Computed values

Crystal	Theory	Remark	Lattice thermal conductivity anisotropy κ_max/κ_min at 300 K (r2SCAN+U)	Lattice thermal conductivity κl along the lowest-conductivity direction, calculated with r²SCAN+U at 300 K [W m⁻¹ K⁻¹]	Average lattice thermal conductivity at 300 K from the Boltzmann transport equation with r2SCAN+U [W m⁻¹ K⁻¹]	experimental value
VO2(M1)	Boltzmann equation in r2SCAN+U	without scattering by spins	1.3	4.73	5.35	thermal conductivity = 3.5 W/(m K) (polycrystal, 99% dense, 295 K, laser flash)